Computed values

Formula	Symmetry	Case	experiment	Functional	Remark	Result
Ba3Pt2Sb4	C2/m, monoclinic	-	-	r2SCAN+rVV10	-	permittivity at 633 nm (ε1) 3.6; permittivity at 633 nm (ε2) 15
Y2TiRuSi2	P-4m2	-	-	r2SCAN meta-GGA	-	absorption of a small sphere in water (400 to 700 nm) 16 μm²/μm³; absorption of a small sphere in water (700 to 1350 nm) 5.7 μm²/μm³
AgAlTe2	Amm2, orthorhombic	-	-	MACE-MPA-0 (machine-learned potential)	-	energy of formation -0.3 eV per atom
Li3CaMnN3	R-3, rhombohedral	-	band gap = 1.19 eV (powder, diffuse reflectance)	r2SCAN meta-GGA	-	computed least direct gap 1.52 eV
Ga2AlN2As	P3m1	at 2 GPa	-	DFT (PBEsol)	-	lowest optical phonon at the zone centre (negative if imaginary) 36.98 cm⁻¹
Ba5Ru2O9Br2	P63/mmc	-	-	r2SCAN meta-GGA	-	quadrupole coupling size (Br) 0.298 MHz; highest NQR line (Br) 0.151 MHz
WMoSe2S2	P-6m2, hexagonal	W-on-Mo antisite, growth conditions giving the lowest defect formation energy	-	r2SCAN+rVV10 with HSE06 band edges	-	formation energy with Fermi level in mid gap 0.02 eV
YAu2Zn3	P6/mmm, hexagonal	-	-	HISS	-	computed band gap 0.0 eV
YIrZn	P31m, trigonal	Gd substitutional on Y, on 1 of 9 sublattice sites	-	optPBE-vdW	doubtful: it includes the strain energy of another functional's geometry	substitution energy 0.1 eV
La2Mn2Ge2N	C2/m, monoclinic	-	-	r2SCAN meta-GGA	-	states at the Fermi level per eV per atom of its element (La 5d) 0.30; states at the Fermi level per eV per atom of its element (La 4f) 0.037; states at the Fermi level per eV per atom of its element (Mn 3d) 0.27; states at the Fermi level per eV per atom of its element (Ge 4s) 0.010; states at the Fermi level per eV per atom of its element (Ge 4p) 0.14; states at the Fermi level per eV per atom of its element (N 2p) 0.047
Ag2BiSb	Pma2	2 + 2 superlattice	-	DFT (PBEsol)	-	density of states within about 0.4 eV of the Fermi level 0.383 states/eV per atom
CsLa2AgS4	Cmcm	(131) surface	-	r2SCAN+rVV10	-	surface energy 0.6 J/m²